Simulation summary

KBa$_5$Hf$_5$NbO$_{18}$ in Pmmm, #47 by a learned potential, harmonic, on a structure that the potential relaxed and DFT didn't → upper-to-lower edge frequency ratio of the lowest phonon band gap (machine-learning potential, 1 if no gap) 1.07, zero-point energy from a machine-learned potential 54.9 meV per atom, vibrational contribution to the entropy at T = 298 K (ML potential) 729 J/(mol K)
HfGeMoN4 in C2221 by a learned potential, harmonic, on a structure that the potential relaxed and DFT didn't → upper-to-lower edge frequency ratio of the lowest phonon band gap (machine-learning potential, 1 if no gap) 1.07, zero-point energy from a machine-learned potential 75.9 meV per atom, vibrational contribution to the entropy at T = 298 K (ML potential) 116.9 J/(mol K)
Ti$_2$Rh$_6$H in Fm-3m, #225 by a learned potential, harmonic, on a structure that the potential relaxed and DFT didn't → upper-to-lower edge frequency ratio of the lowest phonon band gap (machine-learning potential, 1 if no gap) 2.38, zero-point energy from a machine-learned potential 45.3 meV per atom, vibrational contribution to the entropy at T = 298 K (ML potential) 240.3 J/(mol K)
BaLaO$_2$ in R-3m, #166 by PET-MAD, harmonic, on a structure that the potential relaxed and DFT didn't → upper-to-lower edge frequency ratio of the lowest phonon band gap (machine-learning potential, 1 if no gap) 1, zero-point energy from a machine-learned potential 32.9 meV per atom, vibrational contribution to the entropy at T = 298 K (ML potential) 130.0 J/(mol K)
Nd$_2$O$_2$(O$_2$) in C2/m, #12 by a learned potential, harmonic, on a structure that the potential relaxed and DFT didn't → upper-to-lower edge frequency ratio of the lowest phonon band gap (machine-learning potential, 1 if no gap) 1.57, zero-point energy from a machine-learned potential 57.3 meV per atom, vibrational contribution to the entropy at T = 298 K (ML potential) 131.4 J/(mol K)
In$_5$Te$_6$ in C2/m, #12 by a learned potential, harmonic, on a structure that the potential relaxed and DFT didn't → upper-to-lower edge frequency ratio of the lowest phonon band gap (machine-learning potential, 1 if no gap) 1, zero-point energy from a machine-learned potential 16.5 meV per atom, vibrational contribution to the entropy at T = 298 K (ML potential) 530 J/(mol K)
MgMnF$_6$ in R-3, #148 by a learned potential, harmonic, on a structure that the potential relaxed and DFT didn't → upper-to-lower edge frequency ratio of the lowest phonon band gap (machine-learning potential, 1 if no gap) 1.08, zero-point energy from a machine-learned potential 64.1 meV per atom, vibrational contribution to the entropy at T = 298 K (ML potential) 157.6 J/(mol K)
3R-CaGe2 in R-3m by a learned potential, harmonic, on a structure that the potential relaxed and DFT didn't → upper-to-lower edge frequency ratio of the lowest phonon band gap (machine-learning potential, 1 if no gap) 1, zero-point energy from a machine-learned potential 30.9 meV per atom, vibrational contribution to the entropy at T = 298 K (ML potential) 99.3 J/(mol K)
Mg$_2$SnPBr$_3$ in P-3m1, #164 by PET-MAD, harmonic, on a structure that the potential relaxed and DFT didn't → upper-to-lower edge frequency ratio of the lowest phonon band gap (machine-learning potential, 1 if no gap) 1.21, zero-point energy from a machine-learned potential 28.1 meV per atom, vibrational contribution to the entropy at T = 298 K (ML potential) 261.8 J/(mol K)
Sc2GeTe4 in R-3m by a learned potential, harmonic, on a structure that the potential relaxed and DFT didn't → upper-to-lower edge frequency ratio of the lowest phonon band gap (machine-learning potential, 1 if no gap) 1, zero-point energy from a machine-learned potential 22.8 meV per atom, vibrational contribution to the entropy at T = 298 K (ML potential) 292.6 J/(mol K)
CsClO$_4$ in F-43m, #216 by a learned potential, harmonic, on a structure that the potential relaxed and DFT didn't → upper-to-lower edge frequency ratio of the lowest phonon band gap (machine-learning potential, 1 if no gap) 4.31, zero-point energy from a machine-learned potential 81.0 meV per atom, vibrational contribution to the entropy at T = 298 K (ML potential) 172.2 J/(mol K); vs lab value: CsClO4 (Pnma): standard entropy = 175.1 J/(mol K) (298.15 K, evaluated compilation)
YHfGe$_2$N$_5$ in Pnma, #62 by PET-MAD, harmonic, on a structure that the potential relaxed and DFT didn't → upper-to-lower edge frequency ratio of the lowest phonon band gap (machine-learning potential, 1 if no gap) 1, zero-point energy from a machine-learned potential 74.7 meV per atom, vibrational contribution to the entropy at T = 298 K (ML potential) 157.5 J/(mol K)
Hf$_3$BN$_5$ in Pbam, #55 by PET-MAD, harmonic, on a structure that the potential relaxed and DFT didn't → upper-to-lower edge frequency ratio of the lowest phonon band gap (machine-learning potential, 1 if no gap) 1.2, zero-point energy from a machine-learned potential 81.5 meV per atom, vibrational contribution to the entropy at T = 298 K (ML potential) 158.4 J/(mol K)
Ga$_2$HfO$_5$ in P2/m, #10 by PET-MAD, harmonic, on a structure that the potential relaxed and DFT didn't → upper-to-lower edge frequency ratio of the lowest phonon band gap (machine-learning potential, 1 if no gap) 1, zero-point energy from a machine-learned potential 69.1 meV per atom, vibrational contribution to the entropy at T = 298 K (ML potential) 149.6 J/(mol K)
Cu$_2$CSe$_3$ in P1, #1 by PET-MAD, harmonic, on a structure that the potential relaxed and DFT didn't → upper-to-lower edge frequency ratio of the lowest phonon band gap (machine-learning potential, 1 if no gap) 1, zero-point energy from a machine-learned potential 51.1 meV per atom, vibrational contribution to the entropy at T = 298 K (ML potential) 210.6 J/(mol K)
Ca$_3$Zr$_4$As$_3$ in Cmcm, #63 by PET-MAD, harmonic, on a structure that the potential relaxed and DFT didn't → upper-to-lower edge frequency ratio of the lowest phonon band gap (machine-learning potential, 1 if no gap) 1, zero-point energy from a machine-learned potential 28.3 meV per atom, vibrational contribution to the entropy at T = 298 K (ML potential) 345 J/(mol K)
LaYCrO$_6$ in P-1, #2 by PET-MAD, harmonic, on a structure that the potential relaxed and DFT didn't → upper-to-lower edge frequency ratio of the lowest phonon band gap (machine-learning potential, 1 if no gap) 1.07, zero-point energy from a machine-learned potential 66.3 meV per atom, vibrational contribution to the entropy at T = 298 K (ML potential) 195.3 J/(mol K)
Ca$_2$OSe in Pmmn, #59 by PET-MAD, harmonic, on a structure that the potential relaxed and DFT didn't → upper-to-lower edge frequency ratio of the lowest phonon band gap (machine-learning potential, 1 if no gap) 1, zero-point energy from a machine-learned potential 41.1 meV per atom, vibrational contribution to the entropy at T = 298 K (ML potential) 113.6 J/(mol K)
La3AgO5 in P21/m by PET-MAD, harmonic, on a structure that the potential relaxed and DFT didn't → upper-to-lower edge frequency ratio of the lowest phonon band gap (machine-learning potential, 1 if no gap) 1, zero-point energy from a machine-learned potential 45.7 meV per atom, vibrational contribution to the entropy at T = 298 K (ML potential) 254.7 J/(mol K)
Y2TiN2 in I4/mmm by PET-OMat, harmonic, on a structure that the potential relaxed and DFT didn't → upper-to-lower edge frequency ratio of the lowest phonon band gap (machine-learning potential, 1 if no gap) 1.03, zero-point energy from a machine-learned potential 53.1 meV per atom, vibrational contribution to the entropy at T = 298 K (ML potential) 111.5 J/(mol K)
BaV$_2$F$_{12}$ in Fd-3, #203 by a learned potential, harmonic, on a structure that the potential relaxed and DFT didn't → upper-to-lower edge frequency ratio of the lowest phonon band gap (machine-learning potential, 1 if no gap) 1.28, zero-point energy from a machine-learned potential 56.5 meV per atom, vibrational contribution to the entropy at T = 298 K (ML potential) 453 J/(mol K)
BaTi$_4$Cu$_2$ in Cmmm, #65 by PET-OMat, harmonic, on a structure that the potential relaxed and DFT didn't → upper-to-lower edge frequency ratio of the lowest phonon band gap (machine-learning potential, 1 if no gap) 1, zero-point energy from a machine-learned potential 30.1 meV per atom, vibrational contribution to the entropy at T = 298 K (ML potential) 251.3 J/(mol K)
Sc$_9$Mo$_{11}$Ge$_4$Si$_{12}$ in Pm, #6, element: Ge by a learned potential, harmonic, on a structure that the potential relaxed and DFT didn't → upper-to-lower edge frequency ratio of the lowest phonon band gap (machine-learning potential, 1 if no gap) 1.03, zero-point energy from a machine-learned potential 47.2 meV per atom, vibrational contribution to the entropy at T = 298 K (ML potential) 846 J/(mol K), average vibrational frequency of Ge from a machine-learning potential 207 1/cm, single-axis rms vibrational amplitude of germanium at 298 K with a machine learning interatomic potential 0.062 angstrom
LuCo$_2$Si$_2$ in I4/mmm, #139 by a learned potential, harmonic, on a structure that the potential relaxed and DFT didn't → upper-to-lower edge frequency ratio of the lowest phonon band gap (machine-learning potential, 1 if no gap) 1.08, zero-point energy from a machine-learned potential 48.0 meV per atom, vibrational contribution to the entropy at T = 298 K (ML potential) 123.0 J/(mol K)